DFT results

| Crystal | Symmetry | lab value | Functional | Result |
|---|---|---|---|---|
| Au2Cs3N3 | P-3m1, #164 | - | HSE06 | calculated direct band gap 2.98 eV |
| Cd2HgO3 | C2, #5 | - | HSE06 | calculated direct band gap 1.32 eV |
| CaInF3 | R-3c | - | r2SCAN | calculated direct band gap 3.54 eV |
| BaRaPo2 | Amm2, #38 | - | HSE06 | calculated direct band gap 1.92 eV |
| caesium iodate (CsIO3) | R3m, #160 | band gap = 4.2 eV (powder) | r2SCAN | calculated direct band gap 3.51 eV |
| PdCs2F6 | Fm-3m, #225 | - | HSE06 | calculated direct band gap 4.68 eV |
| VFe3O6 | Cm, #8 | - | r2SCAN+U+rVV10 | calculated direct band gap 0.89 eV |
| K2PtTe2 | Immm | - | HSE06 | calculated direct band gap 2.17 eV |
| cubic BaZrO3 | Pm-3m | smallest direct gap = 4.89 eV (cubic perovskite, UV-visible transmittance), density = 6.26 g/cm³ (pycnometry) | HSE06+D3 | calculated direct band gap 5.02 eV; mass density 6.38 g cm⁻³; energy relative to competing phases -53 meV atom⁻¹ |
| monoclinic disodium carbonate | - | density = 2.53 g/cm³ (293 to 298 K) | PBE0 | calculated direct band gap 6.61 eV; mass density 2.54 g cm⁻³; energy relative to competing phases -228 meV atom⁻¹ |
| ThCdSe3 | Cmcm, #63 | - | HSE06 | calculated direct band gap 1.64 eV |
| Be2As2O7 | P-3, #147 | - | HSE06 | calculated direct band gap 6.07 eV |